Calculations on monoclinic MgB2F8 (#12) with r²SCAN+rVV10 yield an elastic constant (C11) of 60.1 GPa, an elastic constant (C12) of 23.5 GPa, an elastic constant (C13) of 10.0 GPa, an elastic constant (C22) of 107 GPa, an elastic constant (C23) of 14.4 GPa and an elastic constant (C33) of 20.2 GPa.
With HSE06, we obtain for orthorhombic Co2NiAgF8 (#65) a computed least direct gap of 1.05 eV.
With PET-MAD-S 1.6 (machine-learned potential), we obtain for rhombohedral HgNa3F6 (#146) an energy of formation of -2.29 eV/atom.
Calculations on Mg6Ag2Zn (P-3m1) with r2SCAN yield a reflectance (450 nm) of 82 %, a reflectance (550 nm) of 84 %, a reflectance (633 nm) of 83 % and a reflectance (650 nm) of 82 %.
Calculations on KLi2As (Pmmn) with HSE06 yield a computed band gap of 1.36 eV.
With MVS, we obtain for Pb2HfNbO6 (I4mm) a density of states within about 0.4 eV of the Fermi level of 0.388 states/eV per atom.
Calculations on Pm-3m TbHg(110) on Im-3m Cr(110) with r²SCAN+rVV10 yield a work of separation of 3.11 J/m², a shortest distance across of 2.74 Å and a contact potential of -1.06 eV.
Calculations on trigonal Ga5InSb6 (#156) (-2% biaxial strain parallel to (10-10)) with PET-OMat-S (machine-learned potential) yield a volume of 30.3 Å³/atom.
Calculations on a H_i center in orthorhombic BiSbSe3 (#62) with r²SCAN+rVV10 with HSE06 band edges yield a transition level above valence band (+1/-1) of 1.07 eV and a transition level below conduction band (+1/-1) of 0.26 eV.
With PBEsol, we obtain for trigonal ordered Sc0.5Ga0.25Al0.25N (#156) (remark: without LO-TO splitting) a top optical phonon of 740 cm-1.
With PET-MAD-S 1.6 (machine-learned potential), we obtain for tetragonal ZnCs2F4 (#139) (remark: without LO-TO splitting) a top optical phonon of 386 cm-1.
With r2SCAN, we obtain for orthorhombic AlAgO2 a volume of 12.7 Å³/atom. In the lab, it shows a volume of 12.73 Å³/atom (diffraction).
Calculations on the (110) surface of SrAgGe2 (Cmcm) with r2SCAN yield a surface energy of 0.71 J/m2.
With r2SCAN, we obtain for Heusler MnFe2Si a shear modulus of 138 GPa and a Young's modulus of 344 GPa.
With Boltzmann equation in r²SCAN+rVV10, we obtain for tetragonal Ga4HgAs4S (#82) (temperature: 300, grain: 20) a mean lattice thermal conductivity at 300 K by the Boltzmann equation in r2SCAN of 4.04 W/(m K), a lattice thermal conductivity in its worst direction at 300 K by the Boltzmann equation in r2SCAN of 3.91 W/(m K), a ratio of the best direction's lattice thermal conductivity to the worst's at 300 K by the Boltzmann equation in r2SCAN of 1.09, a mean width of the phonons, as a share of their frequency, at 300 K by the Boltzmann equation in r2SCAN of 1.67 %, a share of the lattice thermal conductivity that is tunnelling between modes at 300 K by the Boltzmann equation in r2SCAN of 3.39 % and a mean lattice thermal conductivity in r2SCAN with dispersion forces at 300 K in grains of 20 nm of 1.224 W/(m K).
With rVV10, we obtain for trigonal MoZrSe3Te (#156) (-0.5% biaxial strain parallel to (0001)) a lowest optical phonon at the zone centre (negative if imaginary) of 18.09 cm⁻¹.
Calculations on triclinic Cu2V3WP6O24 (#1) with HSE06 yield a computed gap of one spin of 4.42 eV.
Calculations on monoclinic Bi2Rh2Ba (#11) with r²SCAN+rVV10 yield a unscreened plasma energy of free electrons of 3.43 eV, a least unscreened plasma energy over polarisations of 2.08 eV, a lowest plasmon of 10.89 eV, a plasmonic quality −ε1/ε2 at 633 nm of 0.33, a sunlight absorbed by an opaque piece of 44 % and a daylight through a 10 nm film of 40 %.
With r²SCAN with HSE06 band edges, we obtain for a Si_i center in monoclinic Ca6K2Si4O15 (#13) (optimal growth conditions for forming the defect) a formation energy with Fermi level at valence band top (charge -2) of 14.80 eV, a formation energy with Fermi level at valence band top (charge -3) of 21.78 eV and a formation energy with Fermi level at valence band top (charge -4) of 27.68 eV.
Calculations on a (10-10)-oriented rhombohedral GaZnNi2Sc4 surface (#166) (3.9 Å thick film) with PBEsol yield a density of states within about 0.2 eV of the Fermi level of 1.140 states/eV per atom.
Calculations on CaPb2 (R-3m) with r²SCAN+rVV10 yield a density of 7.57 g/cm³, an energy above competing phases of 73 meV/atom, a cohesive energy of 3.22 eV/atom and a states at Fermi level of 0.16 per eV per atom.
With r²SCAN+rVV10, we obtain for LiZnI3 (P-1) an energy above hull of 37 meV/atom, a cohesive energy of 2.45 eV/atom, a density of 4.22 g/cm³ and a formation energy with spin-orbit coupling of -0.898 eV/atom.
With PET-OMAD-S (machine-learned potential), we obtain for monoclinic GaIrSi (#10) (1/1 SL) an energy of formation of -0.47 eV/atom.
Calculations on NaCl-type KBr with r²SCAN+rVV10 yield a distance to the next valence band of 0.00 eV.
With r2SCAN, we obtain for tetragonal Pt9Fe2V (#123) an elastic constant (C11) of 357 GPa, an elastic constant (C12) of 199 GPa, an elastic constant (C13) of 202 GPa, an elastic constant (C33) of 349 GPa, an elastic constant (C44) of 126 GPa and an elastic constant (C66) of 120 GPa.
With r2SCAN, we obtain for La6CoIrSn2 (C2/m) a wavelength (dip in reflectance) of 660 nm and a reflectance (dip in reflectance) of 47 %.
Calculations on cubic ZnCo2Fe (#225) with r2SCAN yield a density of states within about 0.2 eV of the Fermi level of 0.852 states/eV per atom, a mean Fermi velocity of 3.049 10⁵ m/s, a spin polarisation near the Fermi level of -63.06 %, a shear modulus (Hill average) of 71.30 GPa, a Young's modulus (Hill average) of 188.9 GPa and an elastic constant C11 of 208.4 GPa.
Calculations on triclinic MoTa2Ti4 (#2) with r2SCAN yield an elastic constant (C44) of 35.3 GPa, an elastic constant (C55) of 23.8 GPa, an elastic constant (C66) of 26.1 GPa, an elastic constant (C14) of -1.7 GPa, an elastic constant (C15) of 3.6 GPa and an elastic constant (C16) of -6.5 GPa.
With rVV10, we obtain for monoclinic SnAs (#12) an energy of formation of -0.05 eV/atom.
Calculations on LaRhIrSb2 (P4/nmm) with r2SCAN yield a states at the Fermi level per eV per atom of its element (La 5d) of 0.72, a states at the Fermi level per eV per atom of its element (La 4f) of 0.12, a states at the Fermi level per eV per atom of its element (Rh 4d) of 0.82, a states at the Fermi level per eV per atom of its element (Ir 5d) of 0.36, a states at the Fermi level per eV per atom of its element (Sb 5s) of 0.044 and a states at the Fermi level per eV per atom of its element (Sb 5p) of 0.32.
Calculations on amorphous Ca0.8Ge0.2O1.2 on SiGe with r²SCAN with hybrid band edges (remark: a learned potential made the glass; this method failed its lab check) yield an electron barrier of 1.367 eV and a hole barrier of 3.074 eV.
Calculations on trigonal IrRuSrSe6 (#149) with SevenNet-l3i5 (machine-learned potential) yield an energy of formation of -0.51 eV/atom.